compound & space group & case & functional & result & experimental value \\
\hline
K₂Sn₂Se₅ & C2/c & - & HSE06 & calculated least direct gap 1.85 eV; calculated band gap with spin-orbit coupling 1.67 eV & - \\
CaGaO(BO3) & Ccc2 & - & GW (G0W0 from r2SCAN) & calculated least direct gap 7.21 eV; quasiparticle weight at valence top 0.79; quasiparticle weight at conduction bottom 0.86; calculated band gap with spin-orbit coupling 7.12 eV; calculated least direct gap with spin-orbit coupling 7.21 eV & - \\
natisite-type Li₂TiGeO₅ & - & - & HSE06 & calculated least direct gap 5.84 eV; calculated band gap with spin-orbit coupling 5.55 eV & - \\
α-Cs3Sb2Cl9 & P321 & on the r2SCAN+rVV10 structure & G0W0 from r2SCAN, plus r2SCAN's shift by spin-orbit coupling & calculated least direct gap 3.80 eV & Cs3Sb2Cl9 (orthorhombic beta phase, Pnma): optical gap 2.98 eV (UV-vis diffuse reflectance) \\
NaZn₄As₃ & P6₃/mmc & - & HSE06 & calculated least direct gap 0.40 eV; calculated band gap with spin-orbit coupling 0.29 eV; calculated least direct gap with spin-orbit coupling 0.29 eV & - \\
Rb₂IrBr₅Cl & I4mm & - & HSE06 & calculated least direct gap 0.98 eV & - \\
AgMgGaTe₃ & Cm & - & HSE06 & calculated least direct gap 1.08 eV; calculated band gap with spin-orbit coupling 0.97 eV; calculated least direct gap with spin-orbit coupling 0.97 eV & - \\
Mg3In2Se6 & R3 & - & HSE06 & calculated least direct gap 2.00 eV; calculated band gap with spin-orbit coupling 1.97 eV & - \\